DFT results

CrZn₂Ga [P4/mmm] | r2SCAN | stiffness matrix element C11 171 GPa | stiffness matrix element C12 65.9 GPa | stiffness matrix element C13 53.7 GPa | stiffness matrix element C33 182 GPa | stiffness matrix element C44 72.8 GPa | stiffness matrix element C66 74.5 GPa
Nd₂O₂(CN₂) (neodymium dioxymonocyanamide) [P3̄m1], mobile holes (h⁺) | HSE06 | thermoelectric power at room temperature and a carrier density of 1e+18 cm⁻³ 726 μV/K | thermoelectric power at room temperature and a carrier density of 1e+19 cm⁻³ 528 μV/K | thermoelectric power at room temperature and a carrier density of 1e+20 cm⁻³ 330 μV/K | thermoelectric power at room temperature and a carrier density of 1e+21 cm⁻³ 142 μV/K
RbKZnSn [P21/m], +3.6% biaxial strain in the (001) plane | r2SCAN | lowest optical phonon frequency at Γ (imaginary shown as negative) 40.48 cm^-1
C8H24Ge2InP [P-1] | r²SCAN+rVV10 | valence-band separation E_v1 − E_v2 0.23 eV
WB₄ (tungsten tetraboride) [P6₃/mmc] | r²SCAN+rVV10 | bulk modulus K 308 GPa; vs experimental value: WB4 (hexagonal hP10, P63/mmc): bulk modulus = 262.5 GPa (single crystal, 295 K, single-crystal X-ray diffraction under pressure to 54 GPa)
TbRh₂B₂C [I4/mmm] | r2SCAN | CIE 1976 lightness 76 | a* 0.00 | CIELAB b* -2 | chroma C* 2
Sr₂AgIn₃Sn₄ [P4̄m2] | r2SCAN | interband contribution to ε_2 at 3 eV 17 | interband contribution to ε_2 at 5 eV 4.2
Ni₂Si (dinickel silicide) [Pnma] | HSEsol | enthalpy of formation -0.6 eV/atom; vs experimental value: formation enthalpy = -139 kJ/mol
Ir3PtAl4 [Pmmm] | N12 | DOS within ~0.2 eV of E_F 0.216 states/eV per atom
CaPd4Ga2Al [R-3m] | PET-MAD-S 1.6 (machine-learned potential) | G_Hill 34.84 GPa | aggregate Young's modulus Y (VRH) 92.09 GPa | second-order elastic constant C11 179.2 GPa | second-order elastic constant C12 93.91 GPa | second-order elastic constant C13 57.10 GPa | second-order elastic constant C33 83.43 GPa
Ba₂SrWO₆ [R3̄], (011̄2) facet, terminated by 2 O, with SrW beneath, from the bulk band edges | HSE06 | surface ionization potential (IP) 6.3 eV
Sb₂OF₈ [P2/c] | r²SCAN+rVV10 | enthalpy of formation -2.3 eV/atom
C₁₆H₁₅N [P2₁] | r²SCAN+rVV10 | valence-band separation E_v1 − E_v2 0.00 eV
MnAl₂Si [P6₃/mmc], (101̄1) facet | r2SCAN | specific surface energy 1.5 J/m²
InGaAlSb₃ [Imm2], magnesium replacing gallium | r²SCAN+rVV10 with HSE06 band edges | (0/-) acceptor level above the valence band 0.02 eV | (0/-) acceptor level below the conduction band 0.93 eV
Sr₃TeSe₂ [P3̄m1], T/K = 300 | r²SCAN+rVV10 | median mean free path of heat-carrying phonons 28 nm | median v_g of heat-carrying phonons 1.9 km/s | median τ_ph (heat carriers) 14 ps
ScMo₂O₆ [P4₂/mnm] | r2SCAN | shear modulus G 94 GPa | Young's modulus (Y) 249 GPa
RbMgPO₄ (rubidium magnesium phosphate) [Pnma] | r²SCAN shifted to the HSE06 gap | long-wavelength refractive index 1.50 | ε_inf 2.26 | n at 589 nm 1.51 | zero-frequency electronic birefringence Δn(0) 0.006 | optical anisotropy Δn (589 nm) 0.006 | Abbe value 76
MnNi₄Ge, slab model of the (100) surface, with a thickness of about 11 Å, orientation given in the ordered crystal's own axes | PBEsol | lattice parameter a 3.487 Å | lattice parameter b 5.064 Å | mean nearest-neighbor separation 2.443 Å | vertical distance between the top and bottom atoms 9.827 Å
BaAg₂SnS₄ [I222], structure relaxed at the r²SCAN level | r²SCAN with independent particles and HSE06's gap, where absorption reaches 1 per μm (remark: by direct transitions alone, 1.41 eV above the indirect gap) | calculated optical bandgap 2.79 eV; vs experimental value: band gap = 1.77 eV (orthorhombic, single crystal)
Pt3Ga7 [Im-3m], electrons | r²SCAN with spin–orbit coupling (remark: The undoped crystal's own electrons and holes change the coefficient by 10 μV/K or more up to 10²¹ per cm³ at 300 K, up to 10²¹ at 600 K and up to 10²¹ at 900 K, and the second set's often at heavier doping and lower temperature too. Those values, of which some even have their sign reversed, hang on the overlap, and on giving electrons and holes the same relaxation time. HSE06 gives these bands no gap) | (PF/τ)_max (300 K) 0.067 ×10¹⁰ W/(m K² s) | (PF/τ)_max (600 K) 0.033 ×10¹⁰ W/(m K² s) | (PF/τ)_max (900 K) 0.022 ×10¹⁰ W/(m K² s)
ZnSc3AsTe4 [P1] | r2SCAN (remark: doubtful) | conduction-band effective mass 4.22 m₀
LaPt₂Zn₂ [P4/mmm] | r2SCAN (remark: without LO-TO splitting) | highest optical phonon frequency at Γ 229 cm^-1
Ba₄MnTaO₈ [Cmmm], (010) facet, Ba₂O₂-terminated, with MnTaO₄ beneath | r²SCAN+U | half the trace of the surface stress tensor (tensile positive) 1.5 N/m
cubic silver(I) oxide | r2SCAN | convex hull distance ΔE_hull 0.0 meV per atom | cohesive energy per atom 3.01 eV/atom | density ρ 7.15 g cm⁻³; vs experimental value: cohesive energy = 2.9219 eV per atom (cubic, 0 K), density = 7200 kg/m³
Co₅Ni₃Al₁₈ [Cm] | r2SCAN | bulk modulus K 140 GPa
Ni₃PdSi₄ [Pmm2] | r2SCAN | shear modulus G 70.3 GPa | Young's modulus (Y) 186 GPa | transverse contraction ratio 0.33 | density ρ 6.79 g cm⁻³ | incompressibility K 173 GPa | universal anisotropy index (5G_V/G_R + K_V/K_R − 6) 5.5
CaSn₂Te₃ [P3̄m1] | r²SCAN+rVV10 | electron effective mass in the ab plane 0.21 m₀ | electron effective mass m_e* along the c direction 0.85 m₀
Ba3Te2Se [Immm] | r²SCAN+rVV10 | stiffness matrix element C11 60.4 GPa | stiffness matrix element C12 10.1 GPa | stiffness matrix element C13 33.9 GPa | stiffness matrix element C22 82.5 GPa | stiffness matrix element C23 10.0 GPa | stiffness matrix element C33 60.6 GPa
cubic Cu₃VSe₄(110) deposited on cubic ZnAl₂O₄(110) | r²SCAN+rVV10 | shortest interfacial contact distance 2.03 Å
Hf₂ZrAl [P4/mmm] | r2SCAN | interband contribution to ε_2 at 3 eV 14 | interband contribution to ε_2 at 5 eV 7.3
Ba₂Pd₄SbAs₃ [P4̄m2] | HSE06 | calculated bandgap energy 0.0 eV